First-principles data

According to SevenNet-0 (machine-learned potential), ZrNbW4Cr2N4 in I4mm has a volume of 11.8 Å³/atom. At the HSE level, a (111) thin film of TaH₂ (tantalum dihydride) (thickness ≈ 10 Å, O substituted for the outermost H) (remark: doubtful: the average over energy may be far from the value at the Fermi level itself, and can even change the other way) shows a density of states within about 0.2 eV of the Fermi level of 0.389 states/eV per atom. At the GGA-PBEsol level, Ba₃AsClBr₂ in P4/mmm shows a bulk modulus of 29 GPa. At the HISS level, the (110) surface plane of GaTaO₄ (gallium tantalate) in Pnc2 (thickness t = 8.5 Å) (remark: doubtful: it includes the strain energy of another functional's geometry) shows a surface energy of 1.49 J/m2. According to r²SCAN, BaThTa₄Si₄C₂ in P4/mmm has a density of 9.47 g/cm³, a cohesive energy of 6.70 eV/atom and a states at Fermi level of 0.484 per eV per atom. According to GGA-PBEsol, NaHS (sodium hydrosulfide) in I4/m has a calculated smallest direct gap of 2.825 eV. According to r²SCAN+rVV10, FeCo₂NiN in P4/mmm (in the FeCo₂PdN lattice) has a calculated band gap of 0.00 eV. At the r²SCAN level, TlBi3O4I2 in Amm2 shows a hole mass (along a) of 0.75 m_e, a hole mass (along b) of 11 m_e and a hole mass (along c) of 43 m_e. At the r²SCAN level, ScMnZn₄ in F4̄3m shows a volume of 15.3 Å³/atom. At the r²SCAN level, HfTiPt2 in Amm2 shows an absorption of a small sphere in water (400 to 700 nm) of 15 μm²/μm³ and an absorption of a small sphere in water (700 to 1350 nm) of 4.6 μm²/μm³. In experiments on BaCd2As2 (P-3m1), the band gap is 0.73 eV (powder, photoluminescence). According to HSEsol, BaCd2As2 in I4/mmm has a calculated band gap of 0.27 eV. At the HSE06 + spin-orbit coupling level, holes in Pb3O4 in Pbam shows a Seebeck coefficient at 600 K (doping 1e+18 per cm³) of 504 μV/K, a Seebeck coefficient at 600 K (doping 1e+19 per cm³) of 308 μV/K, a Seebeck coefficient at 600 K (doping 1e+20 per cm³) of 134 μV/K and a Seebeck coefficient at 600 K (doping 1e+21 per cm³) of 59 μV/K. According to GGA-PBEsol, Ba₃Sc₄O₉ in R3̄ has a calculated band gap of 3.58 eV. According to r²SCAN, FeNi₁₂Sb₃ in P4/mmm has a states at the Fermi level per eV per atom of its element (Fe 3d) of 0.41, a states at the Fermi level per eV per atom of its element (Ni 3d) of 0.94, a states at the Fermi level per eV per atom of its element (Sb 5s) of 0.023 and a states at the Fermi level per eV per atom of its element (Sb 5p) of 0.51. According to r²SCAN, Bi₂Nb₃S₆ in P6₃/mcm has a permittivity at 633 nm (ε1) of 9.0 and a permittivity at 633 nm (ε2) of 11. According to r²SCAN+D4, Ge2Se3 in R-3m has a net magnetic moment of 0.00 μB/atom.